Within PBEsol, Ti2TaB6 [R-3m] is found to have an incompressibility of 285 GPa.
TiTaNb2 [P4mm] was studied in MACE-MPA-0 (machine-learned potential), where its incompressibility equals 135 GPa.
Within r2SCAN, Cu3Pt2Ba [P6/mmm] is found to have an incompressibility of 111 GPa.
B1 BaO was studied in LDA, where its incompressibility equals 86 GPa. As measured, BaO (Fm-3m) has a bulk modulus of 72 GPa (rock salt, 280 K, adiabatic, Hill average of single-crystal constants, ultrasonic pulse).
ordered Ga0.25Al0.75As [R3m] was studied in PET-OMAD-S (machine-learned potential), where its incompressibility equals 66 GPa.
In2GeGa2Te5 [R3m] was studied in PET-OMat-S (machine-learned potential), where its incompressibility equals 40 GPa.
Ga2AlAs2Sb [I-4m2] was studied in PET-OMAD-S (machine-learned potential), where its incompressibility equals 58 GPa.
Within PBE, Al3Rh [Pm-3m] is found to have an incompressibility of 137 GPa.
Within r2SCAN+rVV10, CsCu2TaSe4 [Ama2] is found to have an incompressibility of 25 GPa.
wurtzite BP (uniaxial strain ε = +3% along [0001]) was studied in PBEsol, where its incompressibility equals 152 GPa. In experiments on unstrained BP (zinc blende, F-43m), the bulk modulus is 173 GPa (elastic measurements).
akimotoite (MgSiO3) [R-3] was studied in PBEsol, where its incompressibility equals 202 GPa. Experimentally, it has a bulk modulus of 219 GPa (single crystal, high-pressure single-crystal X-ray diffraction).
Within PBEsol, iron pyrite (FeS2) is found to have an incompressibility of 183 GPa. In experiments on FeS2 (Pa-3), the bulk modulus is 147.4 GPa (pyrite, adiabatic).
BeRu [Pm-3m] was studied in r2SCAN, where its incompressibility equals 236 GPa.
Within PBEsol, K4I3F [Pm-3m] is found to have an incompressibility of 13 GPa.
Mn2CuNaO6 [Cm] was studied in r2SCAN+rVV10, where its incompressibility equals 76 GPa.
MoSi2-type Al2Os ((110) in-plane biaxial strain of +1%) was studied in PBEsol, where its incompressibility equals 187 GPa.